Within DFT-HSE06, CeBa2NaF8 (I-4m2) is found to have a highest Ce on-site moment magnitude within atom-centered spheres of 0.95 μB.

Ir2YBa3O9 (P63/mmc) was studied in DFT-HSE06, where its highest Ir on-site moment magnitude within atom-centered spheres equals 0.19 μB.

Within DFT-HSE06, Na3Cr2MoO6 (C2/m) is found to have a highest Cr on-site moment magnitude within atom-centered spheres of 2.47 μB and a highest Mo on-site moment magnitude within atom-centered spheres of 1.67 μB.

Within DFT-HSE06, Mn3TlCs4Br12 (Im-3m) is found to have a highest Mn on-site moment magnitude within atom-centered spheres of 4.44 μB and a highest Tl on-site moment magnitude within atom-centered spheres of 0.21 μB.

As measured, CaCuO2 (P4/mmm) has an ordered moment of 0.51 μB (for Cu). CaCuO2 (Cmmm) was studied in DFT-HSE06, where its highest Cu on-site moment magnitude within atom-centered spheres equals 0.68 μB.

Within DFT-HSE06, YbIrO3 (Cmcm) is found to have a highest Yb on-site moment magnitude within atom-centered spheres of 0.98 μB.

Within DFT-HSE06, KHgRu2O8 (P-1) is found to have a highest Ru on-site moment magnitude within atom-centered spheres of 0.55 μB and a highest O on-site moment magnitude within atom-centered spheres of 0.22 μB.

Ba2RuO5(OH) (Cm) was studied in DFT-HSE06, where its highest Ru on-site moment magnitude within atom-centered spheres equals 0.45 μB and its highest O on-site moment magnitude within atom-centered spheres equals 0.14 μB.

Y3Fe2Ga3O12 (Ia-3d) was studied in DFT-HSE06, where its highest Fe on-site moment magnitude within atom-centered spheres equals 4.09 μB.

Within DFT-HSE06, Tl3Re2NBr10 (I4/mmm) is found to have a highest Re on-site moment magnitude within atom-centered spheres of 0.82 μB and a highest N on-site moment magnitude within atom-centered spheres of 0.34 μB.

Within DFT-HSE06, Tl3Mn2PdCl9 (P-3m1) is found to have a highest Mn on-site moment magnitude within atom-centered spheres of 4.37 μB and a highest Pd on-site moment magnitude within atom-centered spheres of 1.21 μB.

SrFeTe2O6 (C2/c) was studied in DFT-HSE06, where its highest Fe on-site moment magnitude within atom-centered spheres equals 3.38 μB.

In experiments on Ta2NiO6 (P42/mnm), the ordered moment is 1.93 μB (tri-rutile, for Ni, 2 K, neutron powder diffraction). Within DFT-HSE06, Ta2NiO6 (P42/mnm) is found to have a highest Ni on-site moment magnitude within atom-centered spheres of 1.73 μB.

NaMn6P7O24 (P21/m) was studied in DFT-HSE06, where its highest Mn on-site moment magnitude within atom-centered spheres equals 4.28 μB.

Within DFT-HSE06, Cs6VF12 (R-3) is found to have a highest F on-site moment magnitude within atom-centered spheres of 0.15 μB.

Ir3LuBa4O12 (R-3m) was studied in DFT-HSE06, where its highest Ir on-site moment magnitude within atom-centered spheres equals 0.62 μB and its highest O on-site moment magnitude within atom-centered spheres equals 0.11 μB.

MgAgF6 (P-1) was studied in DFT-HSE06, where its highest Ag on-site moment magnitude within atom-centered spheres equals 0.41 μB and its highest F on-site moment magnitude within atom-centered spheres equals 0.22 μB.

NbTiSr2O6 (C2/m) was studied in DFT-HSE06, where its highest Ti on-site moment magnitude within atom-centered spheres equals 0.31 μB and its highest Nb on-site moment magnitude within atom-centered spheres equals 0.22 μB.

Ag3Li4RbCl12 (Im-3) was studied in DFT-HSE06, where its highest Ag on-site moment magnitude within atom-centered spheres equals 0.29 μB.

Within DFT-HSE06, LiFeSe2O6 (I-42d) is found to have a highest Fe on-site moment magnitude within atom-centered spheres of 4.06 μB.

Within DFT-HSE06, NiY2B4O10 (P21/c) is found to have a highest Ni on-site moment magnitude within atom-centered spheres of 1.69 μB.

Within DFT-HSE06, VSb4O12 (P1) is found to have a highest V on-site moment magnitude within atom-centered spheres of 0.77 μB.

Within DFT-HSE06, CrLaO4 (I41/amd) is found to have a highest Cr on-site moment magnitude within atom-centered spheres of 0.77 μB.

CuDy2Ge4O12 (P-1) was studied in DFT-HSE06 (remark: 4f moments left out), where its highest Cu on-site moment magnitude within atom-centered spheres equals 0.77 μB.